We ran HSE on AsBiGe2Te5 [Cm] and found that its volume is 31.6 Å³ per atom.
When BrGaHgSe [P3m1] is calculated with r²SCAN+rVV10, the volume is 28.7 Å³ per atom.
We ran r²SCAN+U on FeO24P6Sn2Ti3 [P1] and found that its volume is 13.1 Å³ per atom.
We ran r²SCAN on AuRhVW [Pmmm] and found that its volume is 14.7 Å³ per atom.
We ran r²SCAN on K6PdPt(HSO3)2(SO3)2Cl4 [P1] and found that its volume is 18.4 Å³ per atom.
We ran PET-OMAD-S (machine-learned potential) on TiMo2AlN4 [P3m1] and found that its volume is 11.5 Å³ per atom.
We ran r²SCAN on As4Ga4InN [Cm] and found that its volume is 20.9 Å³ per atom.
We ran r²SCANh on WCl4 (tungsten tetrachloride) [C2/m] and found that its volume is 24.8 Å³ per atom.
When Ge3Hg4SiTe4 [P3m1] is calculated with r²SCAN+SOC, the volume is 27.6 Å³ per atom.
When W2MoS2Se2Te2 [P3m1] (+1.5% biaxial strain in the (0001) plane) is calculated with r²SCAN+D3(BJ), the volume is 22.2 Å³ per atom.
When InSe2 [C2/m] is calculated with r²SCAN+D3(BJ), the volume is 26.1 Å³ per atom.
Experimentally, ZnTe (F-43m) has a volume of 28.08 Å³/atom (diffraction). We ran r²SCAN+SOC on ZnTe (zinc telluride) [P3m1] and found that its volume is 28.6 Å³ per atom.
When As8In2Pr9 [R-3m] is calculated with r²SCAN+rVV10, the volume is 28.5 Å³ per atom.
We ran r²SCAN+rVV10 on GeW3 [I4/mmm] and found that its volume is 16.4 Å³ per atom.
When SrHfO3 (strontium hafnate) [C2/m] is calculated with r²SCAN+D3(BJ)-ATM, the volume is 15.0 Å³ per atom.
When CdClF [R-3m] is calculated with r²SCAN+rVV10, the volume is 18.7 Å³ per atom.